First-principles data

Pb0.867Rh0.133Se (Fm-3m), random alloy / HSE06 (remark: The cell didn't keep the structure that is given, since its atoms moved up to 1.2 Å from their sites, so its values are those of a distorted form) / calculated energy band gap 0.56 eV
ordered Rb0.5Na0.5HgSb (P-3m1, trigonal) / HSE06 / calculated energy band gap 0.00 eV
CsW3Br3Cl4 (P-31c, trigonal) / HSE06 / calculated energy band gap 4.19 eV
NaLi2PbF8 (P2/m, monoclinic) / HSE06 / calculated energy band gap 3.62 eV
C24H12Cl4N4O2S8 (P-1, triclinic), under an applied pressure of 3 GPa / r²SCAN+D3(BJ) / calculated energy band gap 0.00 eV
Mg4NiPdAl2 (P-3m1, trigonal), (2,2) superlattice / LDA / calculated energy band gap 0.00 eV
Al2VO5 (Cmcm) / GW (G0W0@HSE06) / calculated energy band gap 2.83 eV
CeCo2As2 (I4/mmm, tetragonal) / r2SCAN / calculated energy band gap 0.00 eV
BiGaS3 (Ama2, orthorhombic) / HSE06 / calculated energy band gap 2.41 eV
alpha-Zn3(BO3)(PO4) / GW (G0W0@r²SCAN) / calculated energy band gap 6.31 eV
ordered Al0.5Ga0.5P0.25As0.75 (Pmm2, orthorhombic) / HSE06 / calculated energy band gap 1.96 eV
SrBe3O4 (P-62c) / DD-r²SCANH with spin-orbit coupling / calculated energy band gap 7.40 eV
Hg3MnBr8 (R-3m, rhombohedral) / r²SCAN+U+rVV10 / calculated energy band gap 1.88 eV
orthorhombic perovskite KNbO3, applied [001]–[100] shear of +1.5% / revPBE0 (remark: doubtful: the cells may differ in a second way, such as a distortion that only some of them made, so their differences needn't come from the stated change) / calculated energy band gap 4.41 eV
CsLi2AcBi2 (P-3m1) / HSE06 / calculated energy band gap 1.11 eV
Ag2IrBr6 (R-3, rhombohedral), in the Ag2IrCl6 lattice / rVV10 / calculated energy band gap 0.00 eV
Y2Co2Sn (Cmmm, orthorhombic) / r2SCAN / calculated energy band gap 0.00 eV
ordered Cd0.6Mg0.4Se (R3m, rhombohedral), applied [1-100]–[11-20] shear of +3.6% / HSE06 / calculated energy band gap 1.85 eV
Ti4Mn2Si5 (Ibam, orthorhombic) / r2SCAN / calculated energy band gap 0.00 eV
Li4Hf2ZnIn5 (I4/mmm, tetragonal) / PBEsol / calculated energy band gap 0.00 eV
LaAuZn2Sn (I4mm, tetragonal), in the SrAuZn2Sn lattice / r2SCAN / calculated energy band gap 0.00 eV
ZrCo2Zn20 (Fd-3m, cubic) / r2SCAN / calculated energy band gap 0.00 eV; vs measured: band gap = 0 eV (CeCr2Al20 type, a metal, no gap)
ordered Sn0.25Si0.75O2 (Immm, orthorhombic), uniaxially strained by -0.75% along [100] / HSE06@PBE / calculated energy band gap 5.79 eV
BaSr4Ca (P4/mmm, tetragonal) / LDA (VWN) / calculated energy band gap 0.00 eV
Ba4SbTe2I (P2/m, monoclinic) / HSE06 / calculated energy band gap 0.87 eV
PbFeF5 (C2/c, monoclinic) / HSE06 / calculated energy band gap 3.92 eV
Ni4Cd3Al (I4/mmm, tetragonal) / PBEsol / calculated energy band gap 0.00 eV
Mg2Ir2Si (P4/mbm, tetragonal), (100) face, d_slab = 12.2 Å / PBEsol / calculated energy band gap 0.00 eV
ordered Sn0.5Ge0.5 (C2/m, monoclinic), under an applied pressure of 4 GPa / HSE06 / calculated energy band gap 0.42 eV
β-Li3TaO4 / HSE06 / calculated energy band gap 6.24 eV; vs measured: smallest direct gap = 4.85 eV (diffuse reflectance)
Co2Fe3Ti(PO4)6 (R3, rhombohedral) / HSE06 / calculated energy band gap 1.43 eV
Hf2CSi (P63/mmc), (11-20) surface, 6.5 Å film / HISS / calculated energy band gap 0.00 eV